Calculations on conduction electrons in In₂S₃ [Imm2] with r²SCAN+SOC yield a Seebeck coefficient S at T = 300 K and doping concentration 1e+18 cm⁻³ of -298 μV/K, a Seebeck coefficient S at T = 300 K and doping concentration 1e+19 cm⁻³ of -124 μV/K and a Seebeck coefficient S at T = 300 K and doping concentration 1e+20 cm⁻³ of -34 μV/K.
With r²SCAN+rVV10, we obtain for Nb₂Te [P4/nmm] a shear modulus of 36.0 GPa, a Young's modulus (Y) of 92.7 GPa, a Poisson's ratio σ of 0.29, a ρ of 8.03 g/cc, a K of 60.6 GPa and a universal elastic anisotropy (A_U) of 3.3.
Experimentally, Lu2O3 (Ia-3) has a shear modulus of 69.31 GPa (Mn2O3 type, polycrystal, 293 K, 96% dense, resonance), a Young's modulus of 204 GPa (powder, sonic resonance) and a Poisson's ratio of 0.287 (293 K). With AM05, we obtain for C-type Lu₂O₃ an isotropic modulus of rigidity of 71.5 GPa, an E (polycrystalline average) of 186 GPa, an isotropic Poisson's ratio of 0.299, a C11 of 236 GPa, a C12 of 114 GPa and a C13 of 114 GPa.
With the study of a defect (r²SCAN, against HSE06's band edges), we obtain for a vacant O site in Y₂Zr₅O₁₃ [R3] a mid-gap defect formation enthalpy ΔH_f(V_O) under extreme oxygen-poor growth conditions of -2.38 eV.
With r2SCAN meta-GGA, we obtain for ThGaAl [P-6m2] a calculated band gap with SOC of 0.00 eV.
Calculations on Sc₆Co₅Al₇ [P6₃/mcm] with r2SCAN meta-GGA yield a magnetic moment per atom of 0.04 μB/atom.
With r²SCAN+rVV10, we obtain for a TmTl (100) (Pm-3m)/V (100) (Im-3m) stack, fit 3 a separation work of 2.93 J/m2, a shortest interatomic distance across the interface of 2.70 Å and a contact potential difference Φ(TmTl) − Φ(V) of -0.361 eV.
With r²SCAN+SOC, we obtain for NaLiHfBr₆ [P-31c] a valence-band spin-splitting energy of 0.00 meV, a VB spin-splitting coefficient α of 0.00 eV Å, a conduction-band spin splitting of 0.00 meV and a linear spin-splitting coefficient of the conduction band of 0.00 eV Å.
With HSE06 hybrid DFT, we obtain for silinaite (NaLiSi₂O₅·2H₂O) a calculated band-gap energy of 6.89 eV.
Calculations on AuTcBr6 [C2/m] with r²SCAN+rVV10 yield a magnitude of the Au spin magnetic moment with spin-orbit coupling of 0.32 μB and a magnitude of the Tc spin magnetic moment with spin-orbit coupling of 2.08 μB.
Calculations on Na₂Hf₂O₅ [C2/m] (+1.5% strain along [100], no Poisson relaxation) with HSE06+BSE yield a binding energy E_b of the lowest-energy direct exciton of 0.713 eV, a photon energy of the first optically allowed exciton resonance of 4.334 eV and a real part of the complex refractive index at 589 nm with excitonic effects of 1.830.
With r2SCAN meta-GGA, we obtain for Ge substituting for Si in ZnIn2SiO6 [R-3] (1 in 4) an a of 5.293 Å, a unit cell dimension c of 13.08 Å, a mean dopant-site bond length (CN = 6) of 1.891 Å and an atomic volume change ΔΩ/Ω_0 of 1.702 %.
With r2SCAN meta-GGA, we obtain for ordered Hf₀.₈₇₅Ti₀.₁₂₅O₂ [P1] a powder SHG coefficient of 4.95 pm/V, a maximum second-order NLO coefficient d for co-polarized fundamental and SH waves of 8.87 pm/V and a nonlinear optical Miller delta δ_M of 0.081 pm/V.
With r2SCAN meta-GGA, we obtain for Ag₂Au₄In₃ [C2/m] a bandwidth of hyperbolic dispersion of 0.00 eV and an average interband dielectric loss factor ε″ over the 800–2500 nm band of 49.
Calculations on Rb₂KNb₃O₉ [P3m1] (at 6 GPa) with DFT (PBEsol) yield an atomic volume of 12.6 Å^3/atom.
Calculations on the (10-10) face of SrMnF₆ [R-3m] (top layer F, then 2 F and SrMn) with r²SCAN+U yield an occupied surface-state level above the bulk VBM of 0.42 eV and an azimuthally averaged tensile surface stress of 1.0 N/m.